First-principles data

crystal	symmetry	system	functional	remark	result	measured
orthorhombic FrLa$_2$CuS$_4$	Cmcm, no. 63	-	r2SCAN+rVV10	-	electric field gradient V$_{zz}$ at Cu -2.26 ×10²¹ V/m²; η$_Q$(Cu) 0.09; Cu NQCC (absolute value) 12.0 MHz; highest-frequency Cu NQR line 6.03 MHz	-
tetragonal Sn$_6$Si$_3$C	I-4m2, no. 119	at p = 1 GPa	PET-MAD-S 1.6 (machine-learned potential)	-	volume 26 Å^3/atom	-
rhombohedral Tl$_2$MgSnO$_6$	R3, no. 146	-	r2SCAN	-	volume 12 Å^3/atom	-
tetragonal CoNiSi$_4$	P4/mmm, no. 123	(100) facet, terminated by half a layer of NiSi$_2$, with CoSi$_2$ beneath	r2SCAN	-	surface relaxation Δz of the outer Ni atoms (relative to the slab center, outward positive) -0.06 Å; surface relaxation Δz of the outer Si atoms (relative to the slab center, outward positive) -0.14 Å	-
tetragonal Ca$_4$BiTe$_2$Br	I4/mmm, no. 139	at p = 0.5 GPa	r2SCAN	-	lowest q = 0 optical phonon frequency ν$_{opt}$ (minus sign if imaginary) 53.13 cm⁻¹	-
monoclinic Ba$_4$Zn$_3$Fe$_2$Si$_3$O$_{16}$	P2$_1$, no. 4	-	r2SCAN	-	largest local moment 3.49 Bohr magnetons; magnetic polarization J 0.00 T; ferromagnetic stabilization energy relative to the lowest competing magnetic order -362 meV per magnetic atom	-
Sr8PtSi2O14	C2	holes	r2SCAN+SOC	The holes are so heavy that they may hop rather than move in bands, which the calculation assumes	absolute Seebeck coefficient S(T = 900 K) at doping level N = 1e+18 cm⁻³ 742 μV/K; absolute Seebeck coefficient S(T = 900 K) at doping level N = 1e+19 cm⁻³ 543 μV/K; absolute Seebeck coefficient S(T = 900 K) at doping level N = 1e+20 cm⁻³ 343 μV/K; absolute Seebeck coefficient S(T = 900 K) at doping level N = 1e+21 cm⁻³ 130 μV/K	-
Cu3PSe4	Pmn21	I substituting for Se (site 3 of 3), 1 in 16	r2SCAN	-	substitutional energy 0.8 eV	-
tetragonal Sc$_4$TiN$_4$	I4/m, no. 87	-	HISS	-	average DOS within approximately ±0.2 eV of the Fermi level 0.312 states/eV per atom	-
orthorhombic LaRh$_5$	Imma, no. 74	-	r2SCAN	-	DOS at E$_F$ 1.16 per eV per atom	-
NaBr	-	neutral Br vacancy, rock-salt, charge 0, unpaired electrons: 1	CCSD(T) embedded in RPA+	In sodium's salts so few virtual orbitals probably leave it 0.1 to 0.3 eV too low; this method missed its lab check	formation energy referenced to half an isolated Br$_2$ molecule 4.60 eV	-
Cd0.8125Mg0.1875Se/GaSb on GaSb(110)	-	-	HSE06+SOC	-	valence band offset of Cd$_{0.8125}$Mg$_{0.1875}$Se with respect to GaSb -1.635 eV; computed band gap of Cd$_{0.8125}$Mg$_{0.1875}$Se 1.715 eV; computed band gap of GaSb 0.593 eV	-
monoclinic MnCr$_2$S$_4$	C2/m, no. 12	-	r2SCAN	-	specific heat (300 K) 0.548 J/(g K)	-
monoclinic AgNi(SO$_4$)$_2$	C2/m, no. 12	-	r2SCAN+U	-	electron occupation of the 4d subshell per silver atom 9.4; centroid of the occupied Ag 4d PDOS (E$_{VBM}$ = 0) -2.64 eV; electron occupation of the 3d subshell per nickel atom 8.2; centroid of the occupied Ni 3d PDOS (E$_{VBM}$ = 0) -2.85 eV; electron occupation of the 3p subshell per sulfur atom 1.2; centroid of the occupied S 3p PDOS (E$_{VBM}$ = 0) -6.84 eV	-
cubic HgSe	Pm-3n, no. 223	-	r2SCAN+rVV10	-	abs. cross section per particle volume (small sphere in water, 400–700 nm) 11 μm²/μm³; abs. cross section per particle volume (small sphere in water, 700–1350 nm) 4.1 μm²/μm³	-
hexagonal ZrCuSn	P6$_3$/mmc, no. 194	-	PBEsol	-	average DOS within approximately ±0.2 eV of the Fermi level 0.374 states/eV per atom; polycrystalline shear modulus in the Voigt-Reuss-Hill approximation 67.60 GPa; modulus of elasticity (Hill average) 171.9 GPa; direction-averaged Drude plasma frequency 3.241 eV; in-plane Drude plasma frequency 2.185 eV; c-axis Drude plasma frequency 4.686 eV	-
Ag (111)/Rb$_2$Te (111) stack	-	-	r2SCAN+rVV10	-	shortest film–substrate distance 2.96 Å; interface dipole Δ 2.99 eV	-
tetragonal Hf$_2$CrIn	P4/mmm, no. 123	+2.4% axial strain along [100] at fixed cross-section	HSE06	doubtful: differences from other cells or methods may come from unequal k-meshes, smearings or other settings	lowest q = 0 optical phonon frequency ν$_{opt}$ (minus sign if imaginary) 75.13 cm⁻¹	-
tetragonal MgIn$_2$GeN$_4$	I-42m, no. 121	-	r2SCAN	signs depend on the cell's orientation	ionic contribution to the clamped EO tensor element r$_{63}$ -1.28 pm/V; ionic contribution to the clamped EO tensor element r$_{41}$ -0.86 pm/V	-
monoclinic Au$_2$Zn$_8$Sn	C2/m, no. 12	-	r2SCAN	-	average QTAIM atomic volume of Au 22.7 Å^3; average QTAIM atomic volume of Zn 14.8 Å^3; average QTAIM atomic volume of Sn 24.0 Å^3	-
trigonal SrZn$_2$As$_2$	P-3m1, no. 164	H interstitial	r2SCAN with HSE06 band edges	-	ZPL energy for hole capture by the 0 charge state 0.76 eV; relaxation energy for hole capture in charge state 0 0.87 eV; avg. phonon energy (h⁺ capture at q = 0) 57 meV; S (Huang–Rhys, lower bound) for h⁺ capture at q = 0 15.3; classical barrier for nonradiative hole capture in charge state 0 0.00 eV	-
PrInO$_3$ perovskite	-	-	r2SCAN	-	r.m.s. amplitude of vibration of praseodymium parallel to the a axis at 298 K 0.068 Å; rms displacement of Pr along the b axis at 298 K 0.078 Å; root-mean-square displacement of praseodymium along the c axis at 298 K 0.074 Å; r.m.s. amplitude of vibration of indium parallel to the a axis at 298 K 0.062 Å; rms displacement of In along the b axis at 298 K 0.064 Å; root-mean-square displacement of indium along the c axis at 298 K 0.064 Å	-
YSF	P-6m2	-	PBEsol	-	volume 16 Å^3/atom	YSF (P63/mmc): volume 19.88 Å³/atom (diffraction)
tetragonal SrScP	P4/nmm, no. 129	-	r2SCAN+rVV10	-	Sr 4d projected DOS at the Fermi level (states/eV per Sr atom) 0.37; Sc 3d projected DOS at the Fermi level (states/eV per Sc atom) 0.79; P 3p projected DOS at the Fermi level (states/eV per P atom) 0.075	-
Al (100)/CuBS$_2$ (110) stack	-	-	r2SCAN+rVV10	this method failed a lab check: work of separation	work per unit area to separate the interface into two free surfaces 0.766 J m⁻²	-
monoclinic CsAmW$_2$O$_8$	C2/c, no. 15	-	r2SCAN	-	mean Bader charge on cesium atoms 0.88 e; mean Bader charge on americium atoms 2.24 e; mean Bader charge on tungsten atoms 3.06 e; mean Bader charge on oxygen atoms -1.16 e	-
MgHgP2O7	P-1	-	r2SCAN	-	electric field gradient V$_{zz}$ at Mg 0.49 ×10²¹ V/m²; η$_Q$(Mg) 0.48; Mg NQCC (absolute value) 2.37 MHz; highest-frequency Mg NQR line 0.681 MHz	-
orthorhombic NaCdAs	Pnma, no. 62	-	r2SCAN+rVV10	-	net spin moment 0.0 μB/atom	-
I41/a CaMoO4(101) on Pnnm OsAs2(001)	-	-	r2SCAN+rVV10	-	work per unit area to separate the interface into two free surfaces 0.80 J m⁻²; shortest film–substrate distance 2.09 Å; interface dipole Δ -1.55 eV	-
trigonal WMoSTe$_3$	P3m1, no. 156	Br dopant on a S site (next to 3 Mo), 1 out of 6	rVV10	-	substitutional energy 0.7 eV	-
CsAu2Bi2	I4/mmm	(103) surface	r2SCAN+rVV10	-	workfunction 3.6 eV	-
orthorhombic CeU$_2$S$_5$	Pna2$_1$, no. 33	-	r2SCAN	-	magnitude of the Ce spin magnetic moment with spin-orbit coupling 1.01 Bohr magnetons; total spin moment M$_{spin}$ with spin–orbit coupling (SOC) 5.76 μB per formula unit	-